Calculated properties

## monoclinic K2UTe2Se (No. 12)
HSE06 hybrid DFT results
calculated band gap E_g: 1.9 eV

## tetragonal MgHgZn2Te4 (No. 82)
r2SCAN meta-GGA results
frequency of the lowest Γ-point optical mode (negative values denote imaginary frequencies): 38.00 cm⁻¹
average κ_L at 300 K: 2.488 W/mK
κ_L (⊥ c, 300 K): 2.608 W/mK
lattice contribution to the c-axis thermal conductivity at 300 K: 2.248 W/mK
lattice thermal conductivity (κ_xx + κ_yy + κ_zz)/3 at 300 K with one isotope per element: 2.522 W/mK

## hexagonal Zr5RuSb3 (No. 193)
r2SCAN meta-GGA results
stiffness coefficient c11: 187 GPa
stiffness coefficient c12: 108 GPa
stiffness coefficient c13: 66.3 GPa
stiffness coefficient c33: 210 GPa
stiffness coefficient c44: 28.3 GPa

## orthorhombic LaAsS (No. 62), CB electrons
HSE06 + SOC results
highest power factor normalised by the relaxation time at 300 K: 11 ×10¹⁰ W/(m K² s)
highest power factor normalised by the relaxation time at 600 K: 21 ×10¹⁰ W/(m K² s)
highest power factor normalised by the relaxation time at 900 K: 40 ×10¹⁰ W/(m K² s)

## orthorhombic Ti7Nb3 (No. 71)
r2SCAN meta-GGA results
mean atomic volume: 17 Å3/atom

## monoclinic MgTi5O10 (No. 11)
r²SCAN+U results
hull distance: 0.0 meV/atom
ρ_calc: 3.80 g cm⁻³

## Tl2CaF4 (I4/mmm)
r2SCAN meta-GGA results
hull distance: 61 meV/atom
cohesive energy: 4.23 eV atom⁻¹
ρ_calc: 6.47 g cm⁻³
formation energy per atom including spin-orbit coupling: -2.778 eV atom⁻¹

## orthorhombic Y2PtAu3 (No. 25)
r2SCAN meta-GGA results
partial DOS of Y 4d states at E_F per eV and Y atom: 0.94
partial DOS of Pt 5d states at E_F per eV and Pt atom: 0.20
partial DOS of Au 5d states at E_F per eV and Au atom: 0.071

## TaW2 (Cmcm), on the lattice of TaNb2
DFT (PBEsol) results
frequency of the lowest Γ-point optical mode (negative values denote imaginary frequencies): 108.7 cm⁻¹

## AgZn2Te3 (Cc)
r²SCAN+rVV10 results
mean atomic volume: 29 Å3/atom

## Ba2SrSnO (Imma), electrons
r²SCAN + SOC results
remark: The undoped crystal's own electrons and holes change the coefficient by 10 μV/K or more up to 10¹⁹ per cm³ at 300 K, up to 10²⁰ at 600 K and up to 10²⁰ at 900 K, and the second set's often at heavier doping and lower temperature too. Those values, of which some even have their sign reversed, hang on the overlap, and on giving electrons and holes the same relaxation time. r2SCAN can close a real gap. HSE06 gives these bands no gap
maximum power factor divided by relaxation time at 600 K with a Seebeck coefficient magnitude of at least 100 μV/K: 8.1 ×10¹⁰ W/(m K² s)
maximum power factor divided by relaxation time at 900 K with a Seebeck coefficient magnitude of at least 100 μV/K: 40 ×10¹⁰ W/(m K² s)

## LaAg4Zn8 (I4/mmm)
r2SCAN meta-GGA results
occupation n_3d per Zn atom: 10
centre of gravity of the occupied Zn 3d states with respect to the Fermi energy: -7.46 eV

## tetragonal FeNi12Si3 (No. 123)
r2SCAN meta-GGA results
modulus of elasticity in shear: 114 GPa
Young's modulus E: 295 GPa
ν: 0.29
ρ_calc: 8.33 g cm⁻³
B: 232 GPa
universal anisotropy index A^U: 0.46

## tetragonal YMn2Ge2 (No. 139)
r2SCAN meta-GGA results
ZPE-induced relative change in equilibrium volume: 0.51 % of volume
V(300 K): 18.35 Å3/atom
theoretical density at a temperature of 300 K: 6.23 g cm⁻³
static-lattice bulk modulus: 84 GPa
bulk modulus at 0 K: 83 GPa
bulk modulus at 300 K: 80 GPa
experiment: density 6.63 g/cm³ (ThCr2Si2 type, powder, 293 K, from lattice constants, neutron diffraction)

## triclinic BeCr2PaO6 (No. 1)
r²SCAN+U results
AFM–PM transition temperature T_N: 32 K
mean-field transition temperature T_MF: 54 K
θ_CW: -44 K
spin-wave bandwidth: 10 meV
highest magnon speed: 2.6 km s⁻¹
min. magnon speed: 0.73 km s⁻¹

## InAlTeO6 (P-31c), electrons
HSE06 + SOC results
Seebeck coefficient at 300 K and a carrier concentration of 1e+18 cm⁻³: -342 uV/K
Seebeck coefficient at 300 K and a carrier concentration of 1e+19 cm⁻³: -159 uV/K
Seebeck coefficient at 300 K and a carrier concentration of 1e+20 cm⁻³: -43 uV/K

## orthorhombic NaTl3Br4 (No. 65), uniaxial strain ∥ [010]: +3%
r²SCAN0+SOC results
remark: doubtful: the k-points may have missed a band edge, or a crossing of bands
calculated smallest direct gap: 3.416 eV

## tetragonal MgGeAs2(001) deposited on tetragonal InGaAs2(100) [zincblende (110)], fit 2
r²SCAN+rVV10 results
work of separation W_sep: 1.23 J m-2
minimum distance across the interface d_min: 2.46 angstrom
potential step due to the interface dipole: 0.0675 eV

## brownmillerite Ba2In2O5
r²SCANh results
mean atomic volume: 17 Å3/atom
experiment: volume 16.97 Å³/atom (diffraction)

## monoclinic SrMo2O2(P2O7)2 (No. 14)
r²SCAN+U results
calculated minimum vertical gap between the valence and conduction bands: 2.71 eV

## rhombohedral BiSiTe3 (No. 148), substitutional Sb impurity at the Te site (SbTe)
r²SCAN+rVV10 with HSE06 band edges results
(-1/0) level relative to the valence band maximum: 0.02 eV
(-1/0) level's depth below the conduction band minimum: 1.22 eV

## scheelite-type BaMoO4, self-localized hole
r2SCAN meta-GGA results
stabilisation energy of the self-trapped state: 0.67 eV
height of the level above the top of the valence band: 2.11 eV
lattice distortion energy: 1.44 eV

## triclinic C17H13BrN4O2S (No. 2)
r²SCAN+rVV10 results
DOS effective mass m_d* of the conduction band: 5.4 m0
N_C (300 K): 3.1e+20 cm⁻³
energy separation between the two lowest conduction bands: 0.20 eV
effective mass of holes: 9.6 m0
m_h* (DOS): 5.9 m0
N_V (300 K): 3.6e+20 cm⁻³

## monoclinic Na2Tm2B2TeO10 (No. 14)
r2SCAN meta-GGA results
mean atomic volume: 12 Å3/atom
experiment: volume 11.82 Å³/atom (293 K, diffraction)

## orthorhombic Cs2RbMgBr5 (No. 71)
r²SCAN + SOC results
r2SCAN band gap with spin-orbit coupling: 4.37 eV

## cubic HfV2O7 (No. 205), substitutional N impurity at the O site (N_O), Wyckoff 4b, (x, y, z) = (0.5, 0.5, 0.5)
r²SCAN with HSE06 band edges results
PL band width W(300 K) for electron capture by the 0 state: 0.71 eV

## hexagonal RbGa3(SeO3)2F6 (No. 186)
HSE06 hybrid DFT results
calculated minimum vertical gap between the valence and conduction bands: 6.99 eV
calculated band gap with SOC: 6.94 eV

## triclinic HfZrO4(110) [baddeleyite (110)] deposited on tetragonal MgF2(101)
r²SCAN+rVV10 results
work of separation W_sep: 0.85 J m-2
minimum distance across the interface d_min: 2.10 angstrom
potential step due to the interface dipole: -0.97 eV

## monoclinic Pd2Ag3Au4 (No. 12)
r2SCAN meta-GGA results
interband part of Im ε(ω) at a photon energy of 3 eV: 9.0
interband part of Im ε(ω) at a photon energy of 5 eV: 4.5

## orthorhombic LaYAlSi (No. 38)
r2SCAN meta-GGA results
closest Al–Si contact distance: 2.55 angstrom
closest Y–Si contact distance: 3.11 angstrom
closest La–Al contact distance: 3.16 angstrom

## rhombohedral Cu2Cr3TiSe8 (No. 166)
r2SCAN meta-GGA results
partial DOS of Cu 3d states at E_F per eV and Cu atom: 0.35
partial DOS of Cr 3d states at E_F per eV and Cr atom: 0.20
partial DOS of Ti 3d states at E_F per eV and Ti atom: 0.26
partial DOS of Se 4p states at E_F per eV and Se atom: 0.33

## B2 CoAl (Pm-3m)
r2SCAN meta-GGA results
pressure coefficient of the highest-frequency mode: 3.2 cm-1/GPa
Gruneisen parameter of the highest phonon mode: 1.64
γ_min for phonon modes with ω ≥ 50 cm-1: 1.64
incompressibility: 174 GPa
experiment: bulk modulus 162 GPa